Computed values

Task: estimate the LDA result for AlPt6Mg (P4/mmm).
Answer: density of states within about 0.2 eV of the Fermi level 0.675 states/eV per atom

Q: What does LDA give for Zr5Cd2C3 (R-3m)?
A: The density of states within about 0.2 eV of the Fermi level is 0.474 states/eV per atom.

Task: estimate the HSE06 result for a Co6V7(10-11) slab (R-3m) (t_film = 4.0 Å).
Answer: density of states within about 0.2 eV of the Fermi level 0.562 states/eV per atom

Q: What does r²SCAN give for AlCo4Nb (F-43m) (+1.5% [001] uniaxial strain, lateral dimensions fixed)?
A: The density of states within about 0.2 eV of the Fermi level is 1.188 states/eV per atom, the energy relative to the unstrained cell is 2.853 meV/atom and the uniaxial stress, positive in tension is 4.967 GPa.

Task: estimate the LDA result for Co4Zr3Ta (Pmmm).
Answer: density of states within about 0.2 eV of the Fermi level 1.150 states/eV per atom and largest spin moment on one atom 0.001 μB

Q: What does HSE06 give for CuCo2Hf (P4/mmm) (at the lattice parameters of HfRh2Cu)?
A: The density of states within about 0.2 eV of the Fermi level is 0.456 states/eV per atom, the spin polarisation near the Fermi level is 14.27 % and the largest spin moment on one atom is 1.807 μB.

Task: estimate the BEEF-vdW result for CoRu5Ta2 (P4/mmm) ((100) biaxial strain, ε = -3%).
Answer: density of states within about 0.2 eV of the Fermi level 1.113 states/eV per atom

Q: What does HISS+SOC give for AlMo2WN4 (P3m1)?
A: The density of states within about 0.2 eV of the Fermi level is 0.430 states/eV per atom.

Task: estimate the LDA result for a Sb5Se5S2(100) slab (C2/m) (t_film = 13.1 Å).
Answer: density of states within about 0.2 eV of the Fermi level 0.216 states/eV per atom

Q: What does r²SCAN give for Cu6TiHf3 (Amm2)?
A: The density of states within about 0.2 eV of the Fermi level is 0.521 states/eV per atom, the spin polarisation near the Fermi level is -11.83 % and the largest spin moment on one atom is 0.710 μB.

Q: What does r2SCAN+rVV10 give for D03 Fe3Ge ((110) biaxial strain, ε = +1%)?
A: The density of states within about 0.2 eV of the Fermi level is 0.803 states/eV per atom, the mean Fermi velocity is 3.465 10⁵ m/s, the spin polarisation near the Fermi level is -52.76 % and the largest spin moment on one atom is 2.668 μB.
Experiment gives unstrained Fe3Ge (Pm-3m) an ordered moment of 2.2 μB (for Fe, magnetization and Mossbauer spectroscopy).

Task: estimate the r²SCAN result for D023 InPd3 (remark: doubtful: the average over energy may be far from the value at the Fermi level itself, and can even change the other way).
Answer: density of states within about 0.2 eV of the Fermi level 0.309 states/eV per atom

Q: What does PBEsol give for a HgMnTe2(11-20) slab (R-3m) (t_film = 7.6 Å)?
A: The density of states within about 0.2 eV of the Fermi level is 0.544 states/eV per atom, the spin polarisation near the Fermi level is -23.71 % and the largest spin moment on one atom is 3.469 μB.

Q: What does PBEsol give for Sc4AsSb2Bi (P2/m) ((001) biaxial strain, ε = -3.6%)?
A: The density of states within about 0.2 eV of the Fermi level is 0.216 states/eV per atom, the energy relative to the unstrained cell is 20.65 meV/atom and the mean in-plane stress, positive in tension is -3.973 GPa.

Q: What does r²SCAN give for a NiFe2As(100) slab (I4/mmm) (t_film = 5.2 Å)?
A: The density of states within about 0.2 eV of the Fermi level is 0.630 states/eV per atom, the spin polarisation near the Fermi level is -59.25 % and the largest spin moment on one atom is 3.158 μB.

Task: estimate the PBEsol+SOC result for Cu3Nb (Pm-3m) (at the lattice parameters of NbRu3) (remark: doubtful).
Answer: density of states within about 0.2 eV of the Fermi level 1.524 states/eV per atom and largest spin moment on one atom 0.736 μB